ordered Ba0.5Sr1.5Sn (space group #26)
functional: r²SCAN
C_V at 50 K: 46.2 J/(mol K)
C_V at 100 K: 65.4 J/(mol K)
C_V at 200 K: 72.3 J/(mol K)
C_V at 298 K: 73.5 J/(mol K)
C_V at 600 K: 74.4 J/(mol K)
C_V at 1000 K: 74.7 J/(mol K)

OsGa3 intermetallic (space group #136)
functional: first-order quasi-harmonic phonons in HSE06 (with r2SCAN's k-mesh correction)
average linear thermal expansion coefficient at 300 K (HSE06): 5.6 ppm/°C
mean linear thermal expansion coefficient from 300 to 1000 K calculated with HSE06: 6.0 ppm/°C
mode-averaged Gruneisen parameter ⟨γ⟩ from HSE06 at T = 300 K: 1.04
HSE06 thermal pressure coefficient at 300 K: 2.27 MPa/K
K_R (300 K, HSE06): 133.3 GPa
HSE06 isobaric heat capacity at 300 K: 94.4 J/(mol K)

Fe5Al4 intermetallic (space group #139)
functional: r²SCAN
energy above the ground-state hull: 71 meV atom⁻¹
cohesive energy: 4.36 eV/atom
density of states at the Fermi level: 0.49 per eV per atom
Sommerfeld parameter γ from the bare DOS at E_F: 10.35 mJ/(mol K²)
ρ: 5.53 g/cm3

Y3InO6 (space group Ia-3)
functional: r2SCAN, harmonic
band-edge frequency ratio f_upper/f_lower of the first phononic bandgap calculated with r2SCAN (1 if no gap exists): 1.03
zero-point energy E_ZP from r2SCAN phonons: 58.9 meV atom⁻¹
r2SCAN vibrational entropy at 298 K: 203 J/(mol K)
volumetric heat capacity at 298 K in the harmonic approximation (r2SCAN): 2.31 MJ/(m³·K)

lithium oxide (Li2O) (space group #225)
functional: r²SCAN
C_V at 50 K: 1.2 J/(mol K)
C_V at 100 K: 9.9 J/(mol K)
C_V at 200 K: 35.4 J/(mol K)
C_V at 298 K: 51.3 J/(mol K)
C_V at 600 K: 67.5 J/(mol K)
C_V at 1000 K: 72.0 J/(mol K)
experimental value: heat capacity = 54.09 J/(mol K) (298.15 K, evaluated compilation)

palladium gold germanide (PdAuGe2) (space group #164)
functional: r²SCAN
energy above the ground-state hull: 93 meV atom⁻¹
cohesive energy: 3.94 eV/atom
density of states at the Fermi level: 0.29 per eV per atom
Sommerfeld parameter γ from the bare DOS at E_F: 2.76 mJ/(mol K²)
ρ: 10.32 g/cm3
ΔE_f with SOC: -0.125 eV/atom

LaCoIn2Te (space group P4/mmm)
functional: r2SCAN+rVV10
energy above the ground-state hull: 148 meV atom⁻¹
cohesive energy: 4.05 eV/atom
density of states at the Fermi level: 0.19 per eV per atom
Sommerfeld parameter γ from the bare DOS at E_F: 2.30 mJ/(mol K²)
ρ: 7.32 g/cm3
ΔE_f with SOC: -0.647 eV/atom

cerium rhodium silicide (Ce4Rh4Si3) (space group #15)
functional: r²SCAN
energy above the ground-state hull: 0.0 meV atom⁻¹
cohesive energy: 5.69 eV/atom
density of states at the Fermi level: 0.87 per eV per atom
Sommerfeld parameter γ from the bare DOS at E_F: 22.4 mJ/(mol K²)
ρ: 8.05 g/cm3